Within PBEsol+DMFT, MgTiS3 (C2/c) is found to have a calculated energy band gap of 1.56 eV.
tetragonal CdPbF4 (P4/mmm) was studied in r²SCAN, where its E_hull equals 21 meV per atom, its atomisation energy per atom equals 3.74 eV per atom, its mass per unit volume equals 7.30 g/cm³ and its formation enthalpy with spin-orbit coupling equals -2.439 eV per atom.
monoclinic NbCl4 (C2/m) (calculated at 300 K) was studied in r²SCAN+rVV10, where its median group velocity of heat-carrying phonons along the direction of highest thermal conductivity equals 2.4 km s⁻¹ and its median relaxation time τ of the heat carriers in the direction of maximum thermal conductivity equals 4.1 ps.
Within r²SCAN + spin-orbit coupling, tetragonal K2AsBr5 (I4mm) is found to have a r²SCAN energy gap with spin-orbit interaction of 2.73 eV.
MgAg4Zn5 (P4/mmm) was studied in r²SCAN, where its electric field gradient Vzz at Mg equals -0.16 ×10²¹ V/m², its Mg quadrupolar asymmetry parameter ηQ equals 0.00, its Mg NQCC (absolute value) equals 0.772 MHz and its highest zero-field quadrupole resonance frequency of the Mg nuclei equals 0.232 MHz.
Within r²SCAN+rVV10, Si(111) covered by La2Pd2O5(100) is found to have a shortest film–substrate distance of 1.65 Å.
CaCuAgIn (F-43m) was studied in MS1, where its mean atomic volume equals 20.1 A^3/atom.
Within HSE06, MgCo4P12O36 (P1) is found to have a calculated minimum direct energy gap of 0.07 eV.
Within HSE06, KTbTeSe (R3m) (remark: 4f levels left out) is found to have a calculated energy band gap of 2.02 eV.
Within r²SCAN+rVV10, In4Se3(100) covered by GeSb2Te4(0001) is found to have a work of separation of 0.45 J m-2, a shortest film–substrate distance of 2.88 Å and an interface dipole potential step ΔV of -0.07 eV.
monoclinic AlScN2 (P2/m) was studied in r²SCAN (remark: without LO-TO splitting), where its highest Γ-point phonon frequency equals 775 1/cm.
Within PBEsol, FePd2Zn (P4/mmm) is found to have an incompressibility of 181 GPa.
Within GAM, rhombohedral InCuSe2 (R-3m) is found to have a mean density of states in a window of roughly ±0.4 eV centred on EF of 0.411 states/eV per atom.
Within r²SCAN, monoclinic Mo2YLaC3 (Cm) is found to have a ρλ along the worst axis of 30.2 ×10⁻¹⁶ Ω m².
HfS2(0001) covered by CaAgAs(0001) was studied in r²SCAN+rVV10, where its work of separation equals 0.721 J m-2 and its shortest film–substrate distance equals 2.78 Å.
A15 GaNb3 (Pm-3n) was studied in HISS, where its mean atomic volume equals 17.0 A^3/atom. In the lab, GaNb3 (Pm-3n) shows a volume of 17.21 Å³/atom (diffraction).